Calculated properties

Experiment gives the (10-10) surface of GaN (P63mc) a surface electron affinity of 4.06 eV ((10-10) face, scanning tunnelling spectroscopy in vacuum). When the α-gallium(III) nitride(10-10) surface (11.0 Å thick layer) is calculated with PBEsol+D3(BJ), the conduction band minimum below the vacuum level is 4.1 eV.